{"formula": "tetragonal GaCuTi2", "sg": "P4/mmm", "case": "with the lattice vectors of Ti2CuAl", "xc": "PBE", "density of states within about 0.2 eV of the Fermi level [states/eV per atom]": 0.954}
{"formula": "rhombohedral Ti3B2C2", "sg": "R-3m", "xc": "PBEsol", "phonon-limited resistivity at 300 K along the best direction [μΩ cm]": 7.65, "ratio of the highest to the lowest resistivity by direction": 1.07, "resistivity at 300 K of a square wire 8 nm wide [μΩ cm]": 40.2}
{"formula": "copper (Cu)", "case": "-2.4% biaxial strain parallel to (001), zero out-of-plane strain", "xc": "vdW-DF-cx", "resistivity times mean free path, ρλ (in the basal plane) [10⁻¹⁶ Ω m²]": 6.348, "resistivity times mean free path, ρλ (along c) [10⁻¹⁶ Ω m²]": 6.274, "energy relative to the unstrained cell [meV/atom]": 14.42, "mean in-plane stress, positive in tension [GPa]": -9.328}
{"formula": "trigonal ordered Cs0.5K0.5H", "sg": "P3m1", "xc": "r²SCAN+rVV10", "density [g/cm³]": 2.33, "energy above competing phases [meV/atom]": 89, "cohesive energy [eV/atom]": 1.81}
{"formula": "TiSnSe4", "sg": "P2/m", "case": "sheet, 1 layer", "xc": "r²SCAN+SOC", "remark": "doubtful: it includes the strain energy of another functional's geometry", "cleavage energy [J/m2]": 0.02}
{"formula": "hexagonal beryllium (Be)", "sg": "P6_3/mmc", "experimental value": "resistivity 3.13 μΩ cm (α, hcp, in the basal plane, 298 K)", "xc": "r2SCAN", "remark": "doubtful", "resistivity from phonons at 300 K (in the basal plane) [μΩ cm]": 2.828}
{"formula": "rhombohedral FeCuLa2O6", "sg": "R-3", "xc": "r²SCAN+U", "holes' least distance to the next band, among the states near their edge [eV]": 0.05, "hole mass in the lightest direction [mₑ]": 0.54, "hole mass in the heaviest direction [mₑ]": 0.66, "holes' distance to the next band at their edge [eV]": 0.13}
{"formula": "trigonal Bi2Te", "sg": "P-3m1", "xc": "r²SCAN+rVV10", "volume [Å³/atom]": 35.0}
{"formula": "C54 NbSi2", "sg": "Fddd", "case": "wavelength: 1550, thickness: 10", "experimental value": "NbSi2 (P6222): plasma energy 2.3 eV (Drude fit to optical constants)", "xc": "PBEsol, from the optical spectrum", "plasma energy of the free electrons [eV]": 3.88}
{"formula": "cubic Ti4CN3", "sg": "Pm-3m", "xc": "PBEsol", "bulk modulus [GPa]": 293}
{"formula": "D022 VAl3", "sg": "I4/mmm", "case": "-1.6% uniaxial strain along [110]", "xc": "r2SCAN", "lowest optical phonon at the zone centre (negative if imaginary) [cm⁻¹]": 231.1}
{"formula": "MnCl", "sg": "R-3m", "xc": "r²SCAN+U+rVV10", "volume [Å³/atom]": 21.6}
{"formula": "tetragonal TiSiC2", "sg": "P-4m2", "xc": "PBEsol", "density [g/cm³]": 3.556, "mean distance to the nearest neighbour [Å]": 1.939, "lattice constant a [Å]": 3.182, "lattice constant c [Å]": 4.612, "mean distance from the Ti site to its 4 nearest neighbours [Å]": 2.020}
{"formula": "rhombohedral NdCsTe2", "sg": "R-3m", "xc": "PBE", "density [g/cm³]": 5.21}
{"formula": "rhombohedral PbTiB2O6", "sg": "R-3", "xc": "r²SCAN, on the structure from HSE06, of the electrons alone, at long wavelengths", "refractive index in r2SCAN": 2.156, "birefringence in r2SCAN": 0.110}
{"formula": "CsCl-type YMg", "xc": "PBEsol", "remark": "without LO-TO splitting", "highest zone-center phonon frequency [cm-1]": 229}
{"formula": "hexagonal V2ZrB6", "sg": "P6/mmm", "xc": "PBE", "density [g/cm³]": 5.52, "energy above competing phases [meV/atom]": 31, "cohesive energy [eV/atom]": 6.86, "states at Fermi level [per eV per atom]": 0.33}
{"formula": "rhombohedral Rb4HCl2", "sg": "R-3m", "xc": "r²SCAN+rVV10", "density [g/cm³]": 2.49, "energy above competing phases [meV/atom]": 35, "cohesive energy [eV/atom]": 2.52, "states at Fermi level [per eV per atom]": 0.12}
{"formula": "cubic BeNi2Li", "sg": "Fm-3m", "xc": "PBEsol", "formation energy [eV/atom]": -0.16}
{"formula": "α-tantalum hemicarbide", "sg": "P-3m1", "experimental value": "density 15.1 g/cm³ (298 K); Ta2C (hexagonal): cohesive energy 8.58 eV per atom (atomization energy from thermochemical data at 298 K)", "xc": "r²SCAN+rVV10", "density [g/cm³]": 15.09, "energy above competing phases [meV/atom]": -124, "cohesive energy [eV/atom]": 8.84, "states at Fermi level [per eV per atom]": 0.21}
{"formula": "Sr2CaMgSn2", "sg": "P-4m2", "xc": "r²SCAN+rVV10", "hole mass in the heaviest direction [mₑ]": 3.81, "holes' distance to the next band at their edge [eV]": 0.00, "electrons' least distance to the next band, among the states near their edge [eV]": 0.09, "holes' least distance to the next band, among the states near their edge [eV]": 0.00, "mean mass of the heavier carrier [mₑ]": 0.62, "contrast between the electrons' and the holes' directions": 16.0}
{"formula": "monoclinic lithium tungstate (Li2WO4)", "sg": "P2_1/c", "xc": "a learned potential, harmonic, on a structure that the potential relaxed and DFT didn't", "lowest optical phonon at Γ (negative if imaginary) by a learned potential [cm⁻¹]": 76, "highest phonon at Γ without the LO shift by a learned potential [cm⁻¹]": 866, "lowest phonon among the waves that double the cell (negative if imaginary) by a learned potential [cm⁻¹]": 46, "most imaginary phonon (negative, or 0 if there is none) by a learned potential [cm⁻¹]": 0, "top of the phonon spectrum by a learned potential [cm⁻¹]": 962, "mean phonon frequency by a learned potential [cm⁻¹]": 406}
{"formula": "CuFeCl4", "sg": "P-42c", "xc": "r²SCAN+U+rVV10", "remark": "the magnetic order is undecided", "largest atomic moment [μB]": 3.83, "magnetisation [T]": 0.00, "lead of parallel spins over the best other order [meV per magnetic atom]": 0.0}
{"formula": "tetragonal CrLiN2", "sg": "I-42d", "xc": "r2SCAN", "net magnetic moment [μB/atom]": 0.25}
{"formula": "tetragonal GaBeCo4Si2", "sg": "P4/mmm", "xc": "r2SCAN", "lead of parallel spins over the best other order [meV per magnetic atom]": -4}
{"formula": "tetragonal Co4Mn2WGe", "sg": "P4/mmm", "case": "double counting: fixed, kelvin: 600", "xc": "PBEsol+DMFT at 600 K with a fixed double counting, paramagnetic", "paramagnet's gap by DMFT [eV]": 0.0, "paramagnet's largest lasting local moment along one axis by DMFT [μB]": 3.5, "largest instantaneous local moment along one axis by DMFT [μB]": 3.65}
{"formula": "BaSnF4", "sg": "P4/nmm", "case": "sheet, 1 layer", "xc": "PBE+D3(BJ)", "cleavage energy [J/m2]": 0.27}
{"formula": "rhombohedral Al4ScCON3", "sg": "R3m", "xc": "r2SCAN", "density [g/cm³]": 3.38, "cohesive energy [eV/atom]": 5.88, "states at Fermi level [per eV per atom]": 0.167}
{"formula": "rhombohedral Hf2GaZn2N5", "sg": "R3m", "xc": "r2SCAN", "net magnetic moment [μB/atom]": 0.00}
{"formula": "hexagonal ScTh3Si6", "sg": "P6/mmm", "xc": "r2SCAN", "net magnetic moment [μB/atom]": 0.00}
{"formula": "tetragonal WRbCl4", "sg": "P4/mmm", "xc": "r²SCAN+U+rVV10", "net magnetic moment [μB/atom]": 0.00}
{"formula": "ScSn2SbO8", "sg": "P2", "xc": "r2SCAN", "hole mass in the heaviest direction [mₑ]": 19.24, "holes' distance to the next band at their edge [eV]": 0.18, "electrons' least distance to the next band, among the states near their edge [eV]": 2.70, "holes' least distance to the next band, among the states near their edge [eV]": 0.06}